Computed values

* La2Si3O9 (C2/m): r2SCAN meta-GGA electronic permittivity 3.68, refractive index 1.92, birefringence 0.069, reflectance below the gap 0.099, electronic polarisability 17.7 Å³ per formula unit, highest polar longitudinal frequency 1094 cm-1
* MnSb4S7 (C2/m): r2SCAN+rVV10 and PBEsol+U (remark: has imaginary modes) electronic permittivity 15.0, refractive index 3.87, birefringence 1.220, reflectance below the gap 0.348, electronic polarisability 55.7 Å³ per formula unit, highest polar longitudinal frequency 331 cm-1
* BiCa2Na3O6 (Fddd): HSE06 hybrid DFT electronic permittivity 3.34, refractive index 1.83, birefringence 0.075, reflectance below the gap 0.086, electronic polarisability 16.7 Å³ per formula unit
* Bi3Te4O10Cl5 (C2/m): r2SCAN and r2SCAN+rVV10 (remark: has imaginary modes) electronic permittivity 5.08, refractive index 2.25, birefringence 0.215, reflectance below the gap 0.149, electronic polarisability 55.8 Å³ per formula unit, highest polar longitudinal frequency 867 cm-1
* langasite-type HfGa5La3O14: HSE06 hybrid DFT electronic permittivity 3.63, refractive index 1.90, birefringence 0.023, reflectance below the gap 0.097, electronic polarisability 34.3 Å³ per formula unit
* BeAlSiO4(OH) (P21/c): DFT (PBE) electronic permittivity 2.88
* SrNiF4 (Cmc21): HSE06 hybrid DFT electronic permittivity 2.28, refractive index 1.51, birefringence 0.038, reflectance below the gap 0.041, electronic polarisability 5.74 Å³ per formula unit
* Ge2ON2 (Imm2): HSE06 hybrid DFT electronic permittivity 3.69, refractive index 1.92, birefringence 0.139, reflectance below the gap 0.099, electronic polarisability 7.78 Å³ per formula unit [lab value: Ge2ON2 (phase not stated): refractive index 1.8 (film, GeO2 layer nitrided by long ammonia anneal)]
* ZnGeO3 (Pnma): HSE06 hybrid DFT electronic permittivity 4.13, refractive index 2.03, birefringence 0.009, reflectance below the gap 0.116, electronic polarisability 5.65 Å³ per formula unit
* In5Ta5O4CN2F20 (Cm): HSE06 hybrid DFT electronic permittivity 2.64, lowest optical vibration at Γ 13 cm⁻¹, highest vibration at Γ, with the longitudinal shift 2276 cm⁻¹
* SnInAgTe4 (I-4): r2SCAN and r2SCAN+rVV10 electronic permittivity 10.6, ionic permittivity 2.73, refractive index 3.26, birefringence 0.029, reflectance below the gap 0.281, electronic polarisability 43.4 Å³ per formula unit
* Nd3Si2O8Cl (C2/c): HSE06 hybrid DFT electronic permittivity 3.39, refractive index 1.84, birefringence 0.034, reflectance below the gap 0.087, electronic polarisability 20.9 Å³ per formula unit
* Cr2NiBaO8 (R-3): r2SCAN+U and HSE06 electronic permittivity 3.91, ionic permittivity 4.75, refractive index 1.98, birefringence 0.083, reflectance below the gap 0.108, electronic polarisability 18.6 Å³ per formula unit
* langasite-type NbGa3Sr3Si2O14: r2SCAN meta-GGA electronic permittivity 3.30, ionic permittivity 11.1, refractive index 1.82, birefringence 0.075, reflectance below the gap 0.084, electronic polarisability 31.4 Å³ per formula unit
* MnKPO4 (P-1): r2SCAN+U and HSE06 electronic permittivity 2.46, ionic permittivity 4.91, refractive index 1.57, birefringence 0.025, reflectance below the gap 0.049, electronic polarisability 8.21 Å³ per formula unit
* AlCuKF6 (Pnma): r2SCAN and HSE06 electronic permittivity 2.05, ionic permittivity 5.19, refractive index 1.43, birefringence 0.023, reflectance below the gap 0.032, electronic polarisability 7.04 Å³ per formula unit
* MgFeVP4O14 (P1): HSE06 hybrid DFT electronic permittivity 2.86, refractive index 1.69, birefringence 0.082, reflectance below the gap 0.066, electronic polarisability 23.7 Å³ per formula unit
* beta-CdP2 (P43212): PBE0 electronic permittivity 7.97 [lab value: CdP2 (tetragonal): electronic permittivity 7.7 (single crystal, along c, 300 K, infrared reflectivity oscillator fit)]
* Zn5SeS4 (P3m1): r2SCAN meta-GGA electronic permittivity 5.57, ionic permittivity 3.06, refractive index 2.36, birefringence 0.020, reflectance below the gap 0.164, electronic polarisability 29.1 Å³ per formula unit
* Lu3Al5O12 (Ia-3d): HSE06 hybrid DFT electronic permittivity 3.32, refractive index 1.82, birefringence 0.000, reflectance below the gap 0.085, electronic polarisability 21.9 Å³ per formula unit [lab value: refractive index 1.811 (single crystal, at 1970 nm)]
* VO5P (C2/m): r2SCAN and r2SCAN+rVV10 electronic permittivity 3.98, ionic permittivity 7.69, refractive index 2.00, birefringence 0.432, reflectance below the gap 0.111, electronic polarisability 9.55 Å³ per formula unit
* GaCd2AgSe4 (I-42m): r2SCAN and r2SCAN+rVV10 electronic permittivity 7.06, ionic permittivity 3.12, refractive index 2.66, birefringence 0.017, reflectance below the gap 0.205, electronic polarisability 33.7 Å³ per formula unit
* Dy2Ti2O7 (Fd-3m): HSE06 hybrid DFT electronic permittivity 4.90, refractive index 2.21, birefringence 0.000, reflectance below the gap 0.143, electronic polarisability 17.3 Å³ per formula unit [lab value: electronic permittivity 5 (parameter of oscillator fit to infrared reflectivity)]
* RhKCs2F6 (Fm-3m): HSE06 hybrid DFT electronic permittivity 2.34, refractive index 1.53, birefringence 0.000, reflectance below the gap 0.044, electronic polarisability 13.7 Å³ per formula unit
* wurtzite GeSi (P63mc): HSE06 hybrid DFT electronic permittivity 12.0, refractive index 3.47, birefringence 0.134, reflectance below the gap 0.305, electronic polarisability 8.00 Å³ per formula unit
* V4BaO9 (P2/c): HSE06, on the structure from r2SCAN+U electronic permittivity 4.62
* Al2Fe3Si3 (P-1): r2SCAN meta-GGA electronic permittivity 23.9, ionic permittivity 20.4, refractive index 4.88, birefringence 0.307, reflectance below the gap 0.436, electronic polarisability 20.2 Å³ per formula unit
* ZnAgSr2F8 (P-1): r2SCAN and HSE06 (remark: has imaginary modes) electronic permittivity 2.33, refractive index 1.53, birefringence 0.129, reflectance below the gap 0.044, electronic polarisability 13.2 Å³ per formula unit, highest polar longitudinal frequency 500 cm-1
* FeLi6Cl8 (I4/mmm): r2SCAN+U and HSE06 electronic permittivity 2.90, ionic permittivity 7.79, refractive index 1.70, birefringence 0.003, reflectance below the gap 0.067, electronic polarisability 24.9 Å³ per formula unit
* Bi4CaO9 (P2/c): r2SCAN meta-GGA electronic permittivity 5.87, ionic permittivity 19.6, refractive index 2.42, birefringence 0.111, reflectance below the gap 0.173, electronic polarisability 30.4 Å³ per formula unit
* CaLa2Te4 (I-42d): HSE06 hybrid DFT electronic permittivity 9.28, refractive index 3.05, birefringence 0.023, reflectance below the gap 0.256, electronic polarisability 39.3 Å³ per formula unit
* CrHoO3 (Pnma): r2SCAN+U and HSE06 electronic permittivity 4.60, ionic permittivity 10.9, refractive index 2.15, birefringence 0.037, reflectance below the gap 0.133, electronic polarisability 7.05 Å³ per formula unit